Computed values

| Compound | Symmetry | Case | Functional | Remark | Result | experimental value |
|---|---|---|---|---|---|---|
| cubic Cr(100) on top of cubic LaSe(100) | - | - | r²SCAN+rVV10 | - | work of separation per unit area 1.17 J/m^2; shortest nearest-neighbor distance across the interface 3.15 Å; contact potential difference V$_{CPD}$ 1.48 eV | - |
| AgCuZn$_{6}$ | #25 | - | r2SCAN | - | mean Bader basin volume V$_{Bader}$ of Cu 13.6 Å3; mean Bader basin volume V$_{Bader}$ of Ag 17.5 Å3; mean Bader basin volume V$_{Bader}$ of Zn 13.5 Å3 | - |
| Co4SbAs3S4 | P1 | - | MS1 | doubtful | m$_{h}$* (harmonic average over directions) 0.447 m₀ | - |
| Mn2VSi | Fm-3m | - | r2SCAN | metallic, and in good metals electrons carry most of the heat | ratio of bulk to shear moduli (K/G) 1.78; longitudinal wave velocity 7.97 km/s; transverse acoustic velocity 4.52 km/s; v$_{m}$ 5.03 km/s; Debye temp. 670 K; theoretical minimum κ$_{L}$ 1.9 W m-1 K-1 | - |
| Pb4Cd2S3Se3 | C2/m | - | PBEsol | - | lowest q = 0 optical phonon frequency ν$_{opt}$ (minus sign if imaginary) -34.64 cm-1 | - |
| Ba2SrWO6 | Fm-3m | - | AFQMC on cohesion (against r²SCAN) | - | AFQMC correction to the cohesive energy -0.01 eV/atom | - |
| ML HfSe$_{2}$/Pb(111) interface | - | - | r²SCAN+rVV10 | - | ideal work of separation (unrelaxed) 0.450 J/m^2; vertical distance between the monolayer and the surface 3.216 Å; contact work function 3.858 eV; vacuum level shift on adding the 2D layer 1.037 eV | - |
| C$_{5}$Si$_{4}$Sn | #44 | - | PET-MAD-S 1.6 (machine-learned potential) | - | ΔH$_{f}$ -0.06 eV/atom | - |
| Rb2CaP2O6 | R-3m | at 600 K | r2SCAN | - | intragrain lattice thermal conductivity along a for a grain size of 100 nm 1.2 W m-1 K-1; intragrain lattice thermal conductivity along b for a grain size of 100 nm 1.2 W m-1 K-1; grain-interior phonon thermal conductivity parallel to c at 100 nm grain size 1.1 W m-1 K-1 | - |
| P$_{2}$Rh$_{3}$ | #115 | - | r2SCAN | - | second-order elastic constant C$_{11}$ 274 GPa; second-order elastic constant C$_{12}$ 161 GPa; second-order elastic constant C$_{13}$ 196 GPa; second-order elastic constant C$_{33}$ 406 GPa; second-order elastic constant C$_{44}$ 60.9 GPa; second-order elastic constant C$_{66}$ 77.3 GPa | - |
| MoAs2 | C2/m | - | r2SCAN | - | theoretical bandgap 0.00 eV | band gap 0 eV (a metal, no gap) |
| tetragonal InTe$_{2}$Tl | - | - | revPBE | - | volume per atom 36.9 Å³ per atom | volume 32.28 Å³/atom (diffraction) |
| Bi$_{2}$BrO$_{4}$Yb | #123 | for T = 600 K | r2SCAN | - | intragrain lattice thermal conductivity along a for a grain size of 100 nm 3.9 W m-1 K-1; intragrain lattice thermal conductivity along b for a grain size of 100 nm 3.9 W m-1 K-1; grain-interior phonon thermal conductivity parallel to c at 100 nm grain size 0.61 W m-1 K-1 | - |
| Sr2Zr3O8 | C2/m | - | r2SCAN | - | optical dielectric constant 3.65; ionic dielectric constant 12.3; refractive index 1.91; birefringence Δn 0.194; reflectance in the transparent region below the gap 0.098; electronic polarizability 22.4 Å³ per formula unit | - |
| MnP$_{2}$RhSr | #119 | - | r2SCAN | metallic, and in good metals electrons carry most of the heat | ratio of bulk to shear moduli (K/G) 1.92; longitudinal wave velocity 4.80 km/s; transverse acoustic velocity 2.66 km/s; v$_{m}$ 2.96 km/s; Debye temp. 334 K; theoretical minimum κ$_{L}$ 0.81 W m-1 K-1 | - |
| CuMg$_{14}$O$_{16}$V | #47 | - | r²SCAN+U | - | spin polarization of the current -27 % | - |
| CO | #62 | - | r²SCAN+D3(BJ) | - | lowest q = 0 optical phonon frequency ν$_{opt}$ (minus sign if imaginary) 42.67 cm-1 | - |
| C$_{4}$H$_{14}$Br$_{4}$N$_{2}$Pb | #2 | - | r²SCAN+rVV10 shifted to the HSE06 gap | - | refractive index (589 nm, nearly ⊥ ab plane) 1.92; refractive index at 589 nm in a direction 24° from the a axis 1.96; n (λ = 589 nm, E at 23° to b) 1.97 | - |
| Al$_{3}$Hf$_{2}$Pd | #166 | - | rev-vdW-DF2 | - | lowest q = 0 optical phonon frequency ν$_{opt}$ (minus sign if imaginary) 101.9 cm-1 | - |
| La$_{2}$Hf$_{2}$O$_{7}$ glass | - | niobium incorporated on the hafnium site ($\mathrm{Nb_{Hf}}$) | HSE06 | this method missed its lab check; a learned potential made the glass; only 2 of 6 sites gave a value | 1σ site-to-site variation in the vertical trap level above E$_{V}$, charge state change 0 to -1 0.20 eV | - |
| Tl$_{3}$Y$_{5}$ | #193 | - | r2SCAN | - | color coordinate L* 76; CIELAB yellow-blue coordinate b* 9; CIE 1976 a,b chroma 10 | - |
| Cl$_{4}$OTlW | #12 | - | r²SCAN+U+rVV10 | - | W–O nearest-neighbor distance 1.89 Å; W–Cl nearest-neighbor distance 2.37 Å; Tl–Cl nearest-neighbor distance 3.20 Å | - |
| CaGeSr | #62 | for T = 300 K | r2SCAN | - | 50% thermal conductivity accumulation frequency at 100 nm grain size 54 cm-1; 90% thermal conductivity accumulation frequency at 100 nm grain size 114 cm-1 | - |
| La2MgNiO6 | R-3 | Er on La's site, in the growth that favours it most | r²SCAN with HSE06 band edges | further charges may be stable | formation energy with the Fermi level at midgap 0.98 eV | - |
| C14H10CoN8O2 | C2/m | - | r²SCAN+rVV10 | - | theoretical bandgap 1.59 eV | - |
| HfO$_{12}$S$_{4}$Zr$_{7}$ | #4 | - | r2SCAN | - | volume per atom 12.8 Å³ per atom | - |
| Ge$_{2}$In$_{2}$Y$_{5}$ | #64 | - | r2SCAN | - | unsigned quadrupole coupling constant (QCC) of Ge 23.3 MHz; max. NQR freq. (Ge) 3.86 MHz | - |
| NaPb2MnF11 | C2/m | - | r²SCAN+U | - | largest sphere-integrated spin magnetic moment 4.14 μ_B | - |
| A-type Ce$_{2}$O$_{3}$ | - | - | r²SCAN+U | - | ratio of bulk to shear moduli (K/G) 2.82; longitudinal wave velocity 5.20 km/s; transverse acoustic velocity 2.55 km/s; v$_{m}$ 2.87 km/s; Debye temp. 340 K; theoretical minimum κ$_{L}$ 0.91 W m-1 K-1 | - |
| C$_{3}$H$_{11}$IN$_{2}$ | #14 | - | r²SCAN+rVV10 | - | average electron effective mass 2.10 m₀ | - |
| LuMoO$_{12}$P$_{3}$ | #161 | silver at an interstitial site ($\mathrm{Ag_{i}}$) | r2SCAN | - | Ag binding energy (one added atom) -0.09 eV; relaxation volume Ω$_{rel}$ of an interstitial silver atom -12.9 Å3; change in total magnetic moment of the cell on adding one Ag atom 1 μ_B | - |
| NiSe$_{3}$Ta | #40 | - | HSE06 | - | theoretical band-gap energy (incl. SOC) 0.00 eV | - |